First-principles data

* AgNiF4 (P2_1/c): HSE06 sizes of the largest moments within atomic spheres (Ni) 1.73 μB, sizes of the largest moments within atomic spheres (Ag) 0.60 μB
* TiIrPdCu (F-43m), (110) facet, 4.3 Å film: SevenNet-l3i5 (machine-learned potential) (remark: doubtful: the cells may differ in a second way, such as a distortion that only some of them made, so their differences needn't come from the stated change) surface energy 1.29 J/m²
* Sn2BO3Br (P321): RPA@r2SCAN formation energy -1.72 eV per atom
* C10H12O4 (P2_1/c): r2SCAN + SOC valence spin splitting 0.00 meV, valence spin splitting coefficient α 0.00 eV Å, conduction spin splitting 0.00 meV, conduction spin splitting coefficient α 0.00 eV Å
* Pb2CdSnSe4 (R3m): PBEsol shear modulus (Hill average) 23.88 GPa, Young's modulus (Hill average) 63.03 GPa, elastic constant C11 88.49 GPa, elastic constant C12 42.35 GPa, elastic constant C13 45.73 GPa, elastic constant C33 79.62 GPa
* MgCu4Sb (F-43m): r2SCAN net magnetic moment 0.00 μB per atom
* C52H46O4 (P-1): r2SCAN+D3(BJ) (remark: doubtful: the cell isn't fully relaxed) formation energy -0.09 eV per atom
* amorphous Al0.3Mg0.28Si0.27Zr0.15O0.628N0.628: r2SCAN+rVV10 (remark: a learned potential made the glass) density 3.408 g/cm³, Young's modulus 149.729 GPa, mean coordination of the cations 4.467, mean bond length 1.941 Å, formation energy -2.180 eV/atom
* YNiSi3 (Cmmm): r2SCAN formation energy -0.71 eV per atom
* LuAl3C3 (P63/mmc), (10-10) surface: r2SCAN surface energy 1.96 J/m²
* YNi4As (Cmmm): r2SCAN field gradient Vzz (Y) 8.98 ×10²¹ V/m², field gradient's asymmetry (Y) 0.89, field gradient Vzz (As) -1.62 ×10²¹ V/m², field gradient's asymmetry (As) 0.48, quadrupole coupling size (As) 12.2 MHz, highest NQR line (As) 6.32 MHz
* amorphous-SiO2/mostly crystalline HfO2 interface with an oxide layer of Li and V in a 75:25 ratio: r2SCAN (remark: a learned potential made the glass) threshold shift -0.813 V, added thickness 1.607 Å, energy per cation from its crystalline oxide -0.614 eV
* SrPb3Sn2Se6 (C2/m): r2SCAN+rVV10 energy above hull 28 meV/atom, cohesive energy 3.73 eV/atom, density 6.88 g/cm³, formation energy with spin-orbit coupling -0.809 eV/atom
* eta-Ta2N3: r2SCAN highest mode slope 3.1 cm-1/GPa, highest mode Gruneisen parameter 1.36, least Gruneisen parameter of modes from 50 cm-1 1.2, bulk modulus 347 GPa [measured: bulk modulus 319 GPa (powder, experimental bulk modulus from cited work)]
* LiC5H3O4N2·H2O (P1): r2SCAN+rVV10 (remark: without LO-TO splitting) highest zone-center phonon frequency 3557 cm⁻¹
* Mg2AsN3 (Cmc2_1), at 600 K: r2SCAN median free path (heat carriers) 50 nm, median speed (heat carriers) 4.3 km/s, median lifetime (heat carriers) 10 ps
* Bi2NpMoO8 (Cmmm): r2SCAN electron mass (along b) 0.29 m_e, electron mass (along a) 12 m_e, electron mass (along c) 15 m_e
* NiAl3O4(OH)4 (P-1): r2SCAN theoretical band gap 0.98 eV
* ordered GaSb0.5P0.5 (I-42d): HSE06 + SOC undoped Seebeck coefficient with scattering by density of states (900 K) 68 μV/K
* V8MoRu2 (C2/m): r2SCAN field gradient Vzz (Mo) 4.18 ×10²¹ V/m², field gradient's asymmetry (Mo) 0.13, quadrupole coupling size (Mo) 2.23 MHz, highest NQR line (Mo) 0.666 MHz, field gradient Vzz (Ru) -2.37 ×10²¹ V/m², field gradient's asymmetry (Ru) 0.01
* amorphous Si58H42 (ρ = 1.839 g/cm³): r2SCAN+rVV10 (remark: a learned potential made the glass; this method failed its lab check; its conductivities tend to be low) Allen-Feldman thermal conductivity at 300 K 0.466 W/(m K), thermal diffusivity at 300 K 0.276 mm²/s
* Sr2Ag3InAl4 (P-4m2): r2SCAN quadrupole coupling size (In) 126 MHz, highest NQR line (In) 21.1 MHz
* Cu2HgSiSe3S (Cm), (110) surface, ending in half a plane of Hg over Se: r2SCAN mean surface energy 0.38 J/m², mean tensile surface stress averaged over directions 0.0 N/m
* CaMn2O4 (Fddd): r2SCAN+U density 4.30 g/cm³, energy above competing phases 50 meV/atom [measured: CaMn2O4 (marokite, Pbcm): density 4.64 g/cm³ (measured specific gravity)]